DFT results

compound, space group, system, measured, functional, calculated band gap [eV]
wurtzite lithium bromide, -, -, "LiBr (rock salt, Fm-3m): band gap 7.6 eV (mostly low-temperature values)", r2SCAN+D4, 5.68
LaGe₂NbO₆, "Amm2, no. 38", -, -, GGA-PBE, 3.08
disodium hexafluorotitanate, "P321, no. 150", -, -, r²SCAN, 5.53
BaAlSiH, "P3m1, no. 156", -2.4% [0001] uniaxial strain, -, GW (G0W0 from PBE), 0.99
sarcopside-type Ni₃P₂O₈, -, at a pressure of 6 GPa, "Ni3P2O8 (P21/c) at ambient pressure: band gap 4.74 eV (powder, diffuse reflectance)", GGA-PBEsol, 0.81
Cs₂CdIBr₃, "P2₁/m, no. 11", -, -, r2SCAN+rVV10, 3.72
Zr₃NbC₄, "Pm3̄m, no. 221", -, -, GGA-PBEsol, 0.00
Ca3Ti2O7, Cmc21, -, "band gap 3.94 eV (single crystal, 300 K, optical absorption)", DD-r2SCANH, 4.70
AgF3, C2/c, -, -, HSE, 2.21
Co₂FeTiS₄, "Cm, no. 8", -, -, r²SCAN, 0.26
LiAlSi₂O₆, "C222, no. 21", -, -, HSE, 6.85
Cs6AsBr2Cl, P21/c, -, -, HSE, 0.75
CdMnTe₂, "Cm, no. 8", +3.6% [010] uniaxial strain, "unstrained CdMnTe2 (alloy, F-43m): band gap 2.1 eV (293 K, optical absorption edge)", r2SCAN0, 3.11
CsK₅As₂, "P3m1, no. 156", -, -, HSE, 0.62
GeSi₂, "P3m1, no. 156", "(112̄0) face, 5.8 Å film with H-terminated surfaces", -, LDA, 1.51
Na₂HfSe₃, "R3̄, no. 148", -, -, HSE, 2.40
pyrite-type platinum diphosphide, "Pa3̄, no. 205", -, -, HSE, 1.69
3R-copper aluminum dioxide, -, -, -, LDA, 2.11
Ca₂OsSiI, "R3m, no. 160", -, -, r²SCAN, 0.00
Cs₇Th₆Cl₃₁, "R3̄, no. 148", -, -, HSE, 4.83
PtAu3Al8, Pm-3m, -, -, r²SCAN, 0.00
La2MnRhO6, C2/m, -, -, r²SCAN, 0.00
BST 50/50, "P4/mmm, no. 123", biaxially strained by +0.75% in the (100) plane, "Ba0.5Sr0.5TiO3 (alloy, Pm-3m): optical gap 3.96 eV (film)", GGA-PBEsol, 1.77
zincblende zinc monosulfide, "F4̄3m, no. 216", +0.5% [111] uniaxial strain, "unstrained ZnS (β, F-43m): band gap 3.6 eV (0 K)", HSE06@PBE, 3.37